Computed values

NaCl-type SrO / r2SCAN meta-GGA / E_f: -2.98 eV atom⁻¹; vs measured: formation enthalpy = -592 kJ/mol (298 K, Kubaschewski thermochemical tables)
Mn8O10Cl3 (space group P1) / r²SCAN+U / electron effective mass: 6.60 m_e
iron nickel antimonide FeNi15Sb4 (space group No. 123) / r2SCAN meta-GGA / site-resolved magnetic moment (Fe): 3.24 Bohr magnetons
RbH2PO2 (space group No. 62), substitutional F impurity at the O site (F_O) / DD-RSH-CAM / (+1/-1) thermodynamic transition level above the valence band edge: 6.10 eV / (+1/-1) thermodynamic transition level below the conduction band edge: 3.66 eV
intermetallic Ti2Ag3 (space group No. 129) / r2SCAN meta-GGA / bulk elastic modulus: 124 GPa
cadmium zirconium nitride CdZrN2 (space group No. 156) / DFT (PBEsol) / elastic stiffness c13: 99.43 GPa / elastic stiffness c33: 323.6 GPa / elastic stiffness c44: 23.95 GPa / Poisson's ratio (Hill): 0.351 / longitudinal acoustic velocity (polycrystalline average): 5.992 km/s / shear sound speed (polycrystalline): 2.874 km/s
Cs2NaTlCl4 (space group P2/m) / r²SCAN+rVV10 / band center ε_3p − E_VBM of occupied Cl states: -1.64 eV
interface of Ca0.5Pb0.5Zr0.75Sn0.25O3 with barium zirconate on BaSnO3(001) / a dielectric-dependent hybrid with spin–orbit coupling (remark: this method failed a lab check: barrier for electrons) / conduction band offset of the second layer with respect to the first layer: -0.396 eV
BaPt2In (space group P63/mmc) / r2SCAN meta-GGA / CIELAB lightness: 77 / CIELAB red-green coordinate a*: -2 / CIELAB yellow-blue coordinate b*: 13 / CIELAB chroma C*: 13
Sc4NBrCl4 (space group C2/m) / r2SCAN meta-GGA / position of the reflectivity dip: 650 nm / reflectivity at the bottom of the spectral dip: 30 %
ordered KBr0.75Cl0.25 (space group No. 221) / r²SCAN+rVV10 / energy above the convex hull: 7 meV per atom / cohesive energy Ec: 3.23 eV atom⁻¹ / density ρ: 2.64 g cm⁻³
intermetallic Nb3AuSn (space group No. 11) / r2SCAN meta-GGA / volume-normalized absorption cross section of a small nanosphere in water (400–700 nm): 11 μm²/μm³ / volume-normalized absorption cross section of a small nanosphere in water (700–1350 nm): 3.7 μm²/μm³